DFT results

With DFT (LDA), we obtain for ZnO (F-43m) (-3% biaxial strain in the (111) plane, other dimensions held) a calculated smallest direct gap of 0.703 eV. When unstrained ZnO (zinc blende, F-43m) is measured, the band gap is 3.27 eV.
Calculations on cubic BAs (under 5 GPa) with DFT-PBE yield a calculated smallest direct gap of 3.319 eV. Measurements on BAs (F-43m) at ambient pressure find a smallest direct gap of 4.12 eV (298 K, ellipsometry).
With PBE0, we obtain for cubic perovskite TiSrO$_{3}$ (+2% biaxial strain in (110), no Poisson relaxation) a calculated smallest direct gap of 4.178 eV. As measured, unstrained TiSrO3 (perovskite, Pm-3m) has a smallest direct gap of 3.75 eV (ellipsometry).
With DFT-PBE, we obtain for Mg$_{3}$Sb$_{2}$ (P$\bar{3}$m1) (remark: doubtful: the gap is so narrow that the bands may be crossed or inverted) a calculated smallest direct gap of 1.145 eV.
With GW (G0W0 from PBEsol), we obtain for Al$_{4}$Te$_{2}$SeS (P3m1) (under 4 GPa) a calculated smallest direct gap of 2.050 eV.
With DFT-HSE06, we obtain for TiZrHf$_{2}$O$_{8}$ (P$\bar{4}$2m) ((001) biaxial strain, ε = -1%) a calculated smallest direct gap of 5.251 eV.
Calculations on Zn4SiS6 (Cc) (on the lattice of Cd4SiS6) with HSE06@PBE yield a calculated smallest direct gap of 2.607 eV.
Calculations on LaSCl (P4/nmm) with HSE06@PBE yield a calculated smallest direct gap of 2.057 eV.
Calculations on Zr$_{2}$TiO$_{6}$ (C222) with DFT-HSE06 yield a calculated smallest direct gap of 5.988 eV.
With GW (G0W0 from PBE), we obtain for CaCN$_{2}$ (R$\bar{3}$m) ((0001) biaxial strain, ε = +1.6%) a calculated smallest direct gap of 6.026 eV.
Calculations on KO3Br (R3m) (+4.5% shear strain between [0001] and [11-20]) with GW (G0W0 from PBE) (remark: doubtful: the step to a band edge, which was taken from another method's bands, may not hold here) yield a calculated smallest direct gap of 6.080 eV.
Calculations on wurtzite BP (P6$_{3}$mc) ((11$\bar{2}$0) biaxial strain, ε = +2.4%) with PBE0@PBE yield a calculated smallest direct gap of 3.940 eV. In the lab, BP (F-43m) shows a smallest direct gap of 4.25 eV (film, photo- and electroreflectance).